hexagonal digallium trisulfide(10-10) surface, terminated by Ga over Ga3S6, from the bulk band edges by DFT-HSE06 => CBM depth below vacuum 3.56 eV
monoclinic GeBr2F10(0 0 1) surface (P21/c), terminated by a half layer of F over a half layer of F, Br, F, F, a half layer of F, F, Ge, F, a half layer of F and F, from the bulk band edges by r²SCAN+rVV10 => surface ionisation energy 8.69 eV
trigonal Ti6N (P-31m) by DFT-r2SCAN => worst-axis resistivity scaling figure of merit ρ0 × λ 25.8 ×10⁻¹⁶ Ω m²
orthorhombic BaZnInGa2 (Imm2) by DFT-r2SCAN => second-order elastic constant C11 77.3 GPa, second-order elastic constant C12 26.6 GPa, second-order elastic constant C13 40.8 GPa, second-order elastic constant C22 79.8 GPa, second-order elastic constant C23 38.3 GPa, second-order elastic constant C33 82.3 GPa
trigonal Mn2Ni4Zn3 (P-3m1) by DFT-r2SCAN => d ln μ/d ln V of the magnetic moment μ 0.49, bulk modulus of elasticity 151 GPa
CoPtF6 (P-31c), at 600 K by r²SCAN+U => phonon frequency below which 50% of the heat is carried 54 cm⁻¹, phonon frequency below which 90% of the heat is carried 160 cm⁻¹
orthorhombic SbAsS3 (Pnma) by r²SCAN+rVV10 => K 22 GPa
half-Heusler YbPdSb by DFT-r2SCAN => mean atomic volume 23.7 A^3/atom [experiment: volume 22.58 Å³/atom (diffraction)]
orthorhombic ZrCoZn2 (Pmmn) by DFT-r2SCAN => EFG Vzz (Zr) -7.41 ×10²¹ V/m², ηQ(Zr) 0.31, size of the Zr NMR quadrupolar coupling CQ 31.5 MHz, highest nuclear quadrupole resonance frequency of zirconium 9.29 MHz, EFG Vzz (Co) -3.68 ×10²¹ V/m², ηQ(Co) 0.97
amorphous Ta60Hf22Ti18 oxide by r²SCAN+rVV10 (remark: a learned potential made the glass) => ρ 7.396 g/cm3, elastic modulus 99.7 GPa, ⟨CN_cation⟩ 5.78, average bond length 1.988 Å, ΔEf -3.21 eV/atom
CaTi2O(PO4)2 (Pnma) by r²SCAN+U shifted to the HSE06 gap => calculated absorption onset energy minus bandgap 0.31 eV, direct absorption onset at α = 10 μm⁻¹ 5.61 eV, 589 nm absorption coefficient due to k-conserving transitions 0.00 per μm, ideal solar cell efficiency η (thickness L = 0.5 μm, direct absorption) 6.5 %
Li4RhTiO6 (C2) by DFT-r2SCAN => effective mass of holes at 3° to the a-axis 2.2 m₀, m* of holes at 3° from the normal to (001) 4.8 m₀, effective mass of holes in the b direction 5.9 m₀